Computed values

With r²SCAN, we obtain for FeNiSi2Zr2 in P-62m a volumetric mass density of 6.42 g/cm3, an energy relative to competing phases of 67 meV atom⁻¹, an E_coh of 5.76 eV/atom and a density of states at the Fermi level of 0.42 per eV per atom.
With HSE06, we obtain for Mg2Ti3B2O4 in P-6m2 a V/N of 9.1 Å³ per atom.
With HSE06, we obtain for BiInTe3 in R3m a theoretical energy gap of 0.52 eV.
When Ir2LaSi2 (I4/mmm) is measured, the volume is 17.18 Å³/atom (diffraction). With r²SCAN, we obtain for ThCr2Si2-type Ir2LaSi2 a V/N of 17.7 Å³ per atom.
With r²SCAN, we obtain for Ca5O11Y4 in C2/m a total magnetic moment per atom of 0.00 μB per atom.
With r²SCAN, we obtain for NiSiZr in Pnma a volumetric mass density of 6.63 g/cm3, an energy relative to competing phases of -36 meV atom⁻¹, an E_coh of 5.94 eV/atom and a density of states at the Fermi level of 0.16 per eV per atom.
With PET-OMAD-S (machine-learned potential), we obtain for CN3Zr4 in Pm-3m an arithmetic mean of the Voigt and Reuss shear moduli of 141.3 GPa, a Young's modulus E in the Hill approximation of 352.3 GPa, a maximum zone-centre vibrational frequency of the computational cell of 550.6 cm⁻¹, a ΔE_mix vs. Fm-3m ZrC and Fm-3m ZrN of -35.24 meV atom⁻¹, a polycrystalline Poisson's ratio ν (Hill average) of 0.246 and a longitudinal sound speed in the polycrystalline material of 7.616 km/s.
Calculations on Rb3AgO in Pm-3m with HSE06 yield a total magnetic moment per atom of 0.00 μB per atom.
With r²SCAN, we obtain for IrLu2O5 in C2/m a volumetric mass density of 10.17 g/cm3 and an E_coh of 6.46 eV/atom.
With r²SCAN, we obtain for Fe2GdH6 in F-43m an E_form of -0.22 eV/atom.
Calculations on As2CuLi2Sm in P3m1 with r²SCAN yield a V/N of 17.2 Å³ per atom.
With HSE06, we obtain for cubic trilithium bismuthide a theoretical min. direct gap of 1.56 eV.
Calculations on the neutral point defect Cu_{Al} in AlCu2GaSe4 in I-4 (40-atom supercell, referenced to the pure elements) with r²SCAN yield an E_form of 2.17 eV.
With r2SCAN+rVV10, we obtain for BaCl8Fe2 in I-4 a largest atomic magnetic moment of 3.80 Bohr magnetons, a saturation magnetisation μ_0M_s of 0.00 T and an energy change from FM to the most stable non-FM ordering of -4 meV per magnetic atom.
Calculations on BaF8Lu2 in C2/m with r²SCAN yield a volumetric mass density of 7.15 g/cm3, an energy relative to competing phases of -17 meV atom⁻¹ and an E_coh of 5.99 eV/atom.
With PBEsol, we obtain for CoPtSi2Ti2 in P2_1/m a V/N of 13.6 Å³ per atom.